Calculated properties

Task: estimate the DFT (r2SCAN) result for the In_Pd + Pd_In antisite pair in monoclinic InPd2Sr2 [No. 15] (charge: 0).
Answer: swap energy ΔE_swap for two nearby atoms 1.03 eV

Task: estimate the PET-OMat-S (machine-learned potential) result for Ru4IrCo [P3m1] (-1.6% uniaxial strain along [11-20]).
Answer: volume 13.4 Å^3/atom

Q: What does r2SCAN with HSE06 band edges give for a missing thallium atom in monoclinic BS3Tl3 [No. 11] (site 2e at 0.17 0.25 0.02) (remark: further charges may be stable)?
A: The ZPL position for electron capture by a center of charge 0 is 1.60 eV, the lattice relaxation energy for electron capture by the 0 charge state is 0.63 eV, the avg. phonon energy (e⁻ capture at q = 0) is 34 meV, the classical ΔEb for nonradiative electron capture at charge 0 is 0.38 eV, the free-to-bound emission peak (radiative electron capture, initial q = 0) is 0.97 eV and the emission FWHM at room temperature for electron capture in charge state 0 is 0.45 eV.

Q: What does DFT (r2SCAN) give for CrMnGa [I4mm]?
A: The reflectivity (450 nm) is 46 %, the reflectivity (550 nm) is 53 %, the reflectivity (633 nm) is 50 % and the reflectivity (650 nm) is 51 %.

Task: estimate the r2SCAN+rVV10 result for monoclinic Ba6Pt2Se [No. 12].
Answer: E_exfol 35.5 meV/Å^2 and exfoliation energy excluding the vdW contribution 28.6 meV/Å^2

Task: estimate the DFT (r2SCAN) result for monoclinic Be2MgS3 [No. 9].
Answer: elastic stiffness constant C44 43.3 GPa, elastic stiffness constant C55 35.2 GPa, elastic stiffness constant C66 47.1 GPa, elastic stiffness constant C15 15.7 GPa, elastic stiffness constant C25 -11.6 GPa and elastic stiffness constant C35 -0.9 GPa

Q: What does r2SCAN with spin–orbit coupling give for hole transport in 4M-yttrium fluoroselenide?
A: The highest power factor normalised by the relaxation time at room temperature is 3.9 ×10¹⁰ W/(m K² s), the highest power factor normalised by the relaxation time at 600 K is 7.9 ×10¹⁰ W/(m K² s) and the highest power factor normalised by the relaxation time at 900 K is 12 ×10¹⁰ W/(m K² s).

Q: What does r2SCAN+rVV10 give for monoclinic CuI3Li2 [No. 9]?
A: The formation energy relative to the convex hull is 24 meV/atom, the E_coh per atom is 2.91 eV/atom, the density ρ is 4.22 g cm⁻³ and the heat of formation with spin-orbit effects included is -0.935 eV/atom.

Q: What does DFT (r2SCAN) give for orthorhombic Al11Sc9Zr4 [No. 65]?
A: The shortest Al–Al bond length is 2.80 Å, the shortest Zr–Al bond length is 2.90 Å, the shortest Sc–Zr bond length is 2.94 Å and the shortest Sc–Al bond length is 2.95 Å.

Task: estimate the DFT (r2SCAN) result for ZrTiBi [Cmcm].
Answer: Re εr at 633 nm wavelength 3.2 and ε2 at 633 nm 20

Q: What does MEAM (force field) give for MoPt2-type Ni2V (+1% uniaxial strain along [001]) (remark: doubtful: it relaxed to a cell whose proportions differ from the given one's by over 8%)?
A: The frequency of the lowest Γ-point optical mode (negative values denote imaginary frequencies) is 222.4 cm^-1.

Task: estimate the SCAN+rVV10 result for the (110) facet of tetragonal AlAu4 [No. 87] (10.2 Å film).
Answer: work function 5.31 eV

Q: What does r2SCAN+rVV10 give for C22H22O4 [P-1]?
A: The electron DOS mass mde is 4.9 m0, the conduction-band effective DOS at room temperature is 2.7e+20 per cm³, the ΔE to next CB is 1.74 eV, the hole effective mass is 2.8 m0, the density of states effective mass of holes is 2.7 m0 and the Nv at room temperature is 1.1e+20 per cm³.

Task: estimate the r2SCAN+rVV10 result for NaBaLaBr6 [P-31c].
Answer: electron DOS mass mde 41 m0, conduction-band effective DOS at room temperature 6.6e+21 per cm³, ΔE to next CB 0.00 eV, hole effective mass 5.0 m0, density of states effective mass of holes 11 m0 and Nv at room temperature 8.6e+20 per cm³

Task: estimate the DFT (r2SCAN) result for monoclinic Cu2GeMgO4 [No. 10] (temperature: 300).
Answer: c-axis lattice thermal conductivity at room temperature from the Boltzmann transport equation with r2SCAN 35.76 W/m-K

Task: estimate the r2SCAN+U result for orthorhombic NiO4PdSr [No. 74].
Answer: paramagnetic Curie–Weiss temperature 9.5 K

Task: estimate the DFT (r2SCAN) result for monoclinic Ni2Sb3Te [No. 6].
Answer: elastic stiffness constant C46 -3.8 GPa

Q: What does r2SCAN+rVV10 shifted to the HSE06 gap give for trigonal Cl6CsInTh [No. 163]?
A: The threshold energy for direct absorption of 1 per micrometer is 4.94 eV, the theoretical absorption onset relative to the band gap is 0.00 eV, the threshold energy for direct absorption of 10 per micrometer is 5.12 eV, the linear absorption coefficient (direct transitions, 589 nm) is 0.00 per μm and the ideal solar cell efficiency for a 0.5 μm thick absorber with direct absorption only is 0.0 %.

Task: estimate the r2SCAN+rVV10 result for rhombohedral Cs3Cu3P2 [No. 166].
Answer: mean atoms-in-molecules (AIM) basin volume for Cs 35.0 Å³, mean atoms-in-molecules (AIM) basin volume for Cu 19.6 Å³ and mean atoms-in-molecules (AIM) basin volume for P 29.8 Å³

Task: estimate the DFT (r2SCAN) result for triclinic HO3Ta [No. 1].
Answer: mean atoms-in-molecules (AIM) charge on Ta 3.07 e, mean atoms-in-molecules (AIM) charge on O -1.23 e and mean atoms-in-molecules (AIM) charge on H 0.63 e

Task: estimate the DFT (r2SCAN) result for hexagonal CaNi2Si [No. 194] (remark: without LO-TO splitting).
Answer: top zone-centre optical mode 389 cm^-1

Task: estimate the r2SCAN+rVV10 result for Al2ZrS5 [C2/m].
Answer: theoretical bandgap 0.99 eV

Task: estimate the MACE-MPA-0 (machine-learned potential) result for hexagonal titanium mononitride (TiN) [No. 194] (started as wurtzite).
Answer: volume 11.0 Å^3/atom
Measurements on TiN (Fm-3m) find a volume of 9.49 Å³/atom (diffraction).

Q: What does DFT (r2SCAN) give for Sr substituting for Ba (12-fold site) in Ba4As [R-3m] (1 in 28)?
A: The substitutional energy is -0.05 eV.